DFT results

Within r²SCAN, YCo5P3 in Pnma is found to have a net magnetization of 0.0 μ_B/atom.

Within r²SCAN, Ba2TaO4 in I4/mmm (remark: without LO-TO splitting) is found to have a maximum zone-center phonon frequency (no LO-TO splitting) of 543 cm⁻¹.

In experiments on bulk HfN (Fm-3m), the band gap is 0 eV (a metal, no gap). Within HISS, the (10-10) face of hexagonal HfN in P63/mmc (8.1 Å slab) is found to have a theoretical energy band gap of 0.0 eV.

orthorhombic Y2CrRuO7 in Imma was studied in r2SCAN+U, where its 2p orbital population per O atom (occupied states) equals 4.9 and its occupied O 2p band centre relative to EF equals -3.82 eV.

Se substituting for As (site 1 of 2) in Ga4As3Sb in Pmm2 (1 in 12) was studied in r2SCAN+D3(BJ)-ATM (remark: doubtful), where its ΔE_sub equals 0.6 eV.

triclinic Tl2SiS3 in P-1 was studied in r2SCAN+rVV10, where its u_rms(S) along a at 298 K equals 0.168 Å, its rms vibrational amplitude of S in the b direction at 298 K equals 0.159 Å and its S c-axis RMS displacement at 298 K equals 0.143 Å.

Within r2SCAN+rVV10 with HSE06 band edges, the BaNb4O6(100)/RbTmO2(0001) interface (remark: this method failed a lab check: a barrier's change between two metals on one substrate; 4f levels left out) is found to have an electron barrier height of 4.37 eV and a hole barrier height of 0.75 eV.

Within mBEEF, hexagonal LiAuTe in P63mc is found to have an enthalpy of formation of -0.7 eV/atom.

Within BEEF-vdW, rhombohedral LaYSbBi in R3m is found to have a mean density of states in a window of roughly ±0.2 eV centred on EF of 0.148 states/eV per atom.

Within r2SCAN+U shifted to the HSE06 gap, cubic AcMn3Cr4O12 in Im-3 is found to have an energy at which direct absorption first reaches 10 per micrometre of 3.63 eV, an α_dir(589 nm) of 0.00 per μm and an ideal PCE at 0.5 μm absorber thickness (direct transitions only) of 1.9 %.

Within HSE, monoclinic KFeS2 in C2/c is found to have a theoretical direct band gap of 2.63 eV.

orthorhombic TiW in Pmma was studied in r²SCAN, where its Fermi-level density of states g(EF) in the presence of SOC equals 1.10 per eV per atom and its cohesive energy Ec including the spin-orbit interaction equals 6.10 eV/atom.